First-principles data

compound; symmetry; case; functional; remark; result; measured
LaIrSiN; P4/nmm; -; DFT (r2SCAN); -; "e-ph resistivity at 300 K (I ∥ ab) 38.65 uOhm cm; c-axis electron-phonon resistivity at 300 K 32.87 uOhm cm; λ 0.499; conduction-electron mean free path at 300 K 5.745 nm"; -
Ta₆V₃Fe₃C₂; Imm2; -; DFT (r2SCAN); -; "partial DOS of Ta 5d states at EF per eV and Ta atom 0.50; partial DOS of V 3d states at EF per eV and V atom 0.82; partial DOS of Fe 3d states at EF per eV and Fe atom 0.46; partial DOS of C 2p states at EF per eV and C atom 0.095"; -
BaPbNCl; Pmm2; -; DFT-PBEsol; -; "density of states within about 0.2 eV of the Fermi energy 0.270 states/eV per atom; mean Fermi velocity ⟨vF⟩ 4.000 10⁵ m/s"; -
D019 WIr₃; -; -; DFT (r2SCAN); -; ħω_ph at 50% of cumulative ρ(77 K) 18 meV; -
a-Ge₀.₄₇Se₀.₃₄Sb₀.₁₉; -; -; r²SCAN+rVV10; "a learned potential made the glass; its conductivities tend to be high"; "minimum thermal conductivity κ_min at 300 K from the Cahill model 0.38 W m-1 K-1; Cahill-Pohl minimum thermal conductivity at high temperature 0.39 W m-1 K-1; longitudinal wave velocity 3.01 km s⁻¹; shear sound velocity 1.70 km s⁻¹"; -
HfCo₄Ni; F4̄3m; -; DFT (r2SCAN); -; "absorptive part of the interband relative permittivity at 3 eV 15; absorptive part of the interband relative permittivity at 5 eV 10"; -
ThGa; Pnma; -; DFT (r2SCAN); -; "modulus of elasticity in shear 46.6 GPa; elastic modulus 117 GPa; Poisson's ratio σ 0.26; mass per unit volume 9.70 g/cm³; bulk modulus 79.5 GPa; AU 0.30"; -
CuPSe; Pmn2₁; -; HISS; -; mean atomic volume 18 Å³ per atom; -
Sr3GdRhO6; R-3c; -; DFT (r2SCAN); -; avg. spin mag. moment per Gd (own + induced) 7 μB; -
amorphous Si59N34B7 at 2.603 g/cm³; -; -; r²SCAN+rVV10; a learned potential made the glass; "Young's modulus E 165 GPa; average atomic coordination 3.57; mean bond length 1.973 Å; per-atom formation energy -0.464 eV atom⁻¹; pressure P 0.22 GPa"; -
Zr₂AuGa; P4/mmm; -; DFT (r2SCAN); -; "C_abs/V of a small sphere in water (400–700 nm) 19 μm²/μm³; C_abs/V of a small sphere in water (700–1350 nm) 6.2 μm²/μm³"; -
AgIn₄SbSe₈; R3m; -; r²SCAN+rVV10; -; N(EF) 0.081 per eV per atom; -
Ba₂HoO₃Cl; P4/nmm; -; r²SCAN shifted to the HSE06 gap; -; "refractive index n (λ → ∞) 1.87; electronic part of the relative permittivity (εel) 3.51; 589 nm refractive index 1.90; long-wavelength Δn 0.033; birefringence Δn at 589 nm 0.035; νd 42"; -
CoCu₂Al₈; C2/m; -; DFT (r2SCAN); -; "partial DOS of Co 3d states at EF per eV and Co atom 0.31; partial DOS of Cu 3d states at EF per eV and Cu atom 0.068; partial DOS of Al 3p states at EF per eV and Al atom 0.17"; -
Y₃Te₄; Pbam; -; r²SCAN+rVV10; -; "absorptive part of the interband relative permittivity at 0.5 eV 1.7; absorptive part of the interband relative permittivity at 0.75 eV 5.1; absorptive part of the interband relative permittivity at 1 eV 4.9; absorptive part of the interband relative permittivity at 1.25 eV 3.8; absorptive part of the interband relative permittivity at 1.5 eV 2.9; absorptive part of the interband relative permittivity at 2 eV 1.2"; -
Ba₂PtCu; Amm2; -; DFT-PBEsol; -; "lowest zone-centre optic mode frequency (negative when imaginary) 66.65 1/cm; λ 0.362; conduction-electron mean free path at 300 K 6.052 nm"; -
AgZrTeO₆; C2/c; -; DFT (r2SCAN); -; "Te 5p orbital occupancy per atom 1.2; DOS-weighted average of E − E_VBM over occupied Te 5p states -5.76 eV; O 2p orbital occupancy per atom 5.0; DOS-weighted average of E − E_VBM over occupied O 2p states -2.82 eV"; -
Sm₃GaC; Pm3̄m; -; DFT (r2SCAN); -; "zz component of the Ga electric-field-gradient tensor in its principal axis system 0.00 ×10²¹ V/m²; zz component of the C electric-field-gradient tensor in its principal axis system 0.00 ×10²¹ V/m²"; -
Cd₄Te₃Se; R3m; Te vacancy (VTe), crystallographic site 3a located at 0, 0, 0.94; r²SCAN+rVV10 with HSE06 band edges; -; "transition level ε(2+/0) measured from the VBM 0.61 eV; transition level ε(2+/0) measured down from the CBM 0.59 eV"; -
iron(II,III) sulfide; Fd3̄m; at 5 gigapascals; DFT (LDA); -; net magnetization 0.0 μB/atom; -
body-centered tetragonal indium; -; -; DFT-PBEsol; -; density of states within about 0.4 eV of the Fermi energy 0.430 states/eV per atom; -
SnPb₃SSe₃; Pmm2; -; PET-OMat-S (machine-learned potential); -; mean atomic volume 29 Å³ per atom; -
EuNiGe₃; I4mm; -; DFT (r2SCAN); -; "Ni quadrupolar coupling constant CQ (absolute value) 6.62 MHz; highest-frequency Ni NQR line 3.31 MHz"; -
magnesium tantalate; Pbcn; -; DFT (r2SCAN); -; wavenumber of the highest-lying longitudinal polar phonon 904 1/cm; -
Ba₂ZnP₂; Ibam; -; r²SCAN+rVV10; -; "P rms displacement from equilibrium along a, ⟨u_a²⟩^(1/2), at 298 K 0.107 Å; RMS atomic displacement (P, b axis, 298 K) 0.102 Å; rms vibrational amplitude of phosphorus in the c direction at 298 K 0.098 Å"; -
RuAgCo; P3m1; -; TM; -; net magnetization 0.5 μB/atom; -
Ra₂CeS₄; Pbam; -; r²SCAN+rVV10; -; energy spacing of the two uppermost valence bands 0.00 eV; -
MgZn₂In₉As₃Se₁₂; P1; -; r²SCAN+rVV10; -; "mass per unit volume 4.93 g/cm³; cohesion energy 3.29 eV atom⁻¹"; -
Pr₁₁Ni₄In₉; Cmmm; -; DFT (r2SCAN); -; "partial DOS of Pr 5d states at EF per eV and Pr atom 0.77; partial DOS of Ni 3d states at EF per eV and Ni atom 0.31; partial DOS of In 5s states at EF per eV and In atom 0.035; partial DOS of In 5p states at EF per eV and In atom 0.35"; -
Ca3LaTi4O12; Pm; -; r²SCAN+U; -; stiffness matrix element C46 -0.5 GPa; -
CaIn2O4; Fd-3m; Ca vacancy; r²SCAN with HSE06 band edges; -; spectral width of the emission at T = 300 K (e⁻ capture, initial q = -1) 0.60 eV; -
γ-cesium lead iodide; -; -; rev-vdW-DF2; -; mean atomic volume 47 Å³ per atom; volume 44.51 Å³/atom (295 K, diffraction)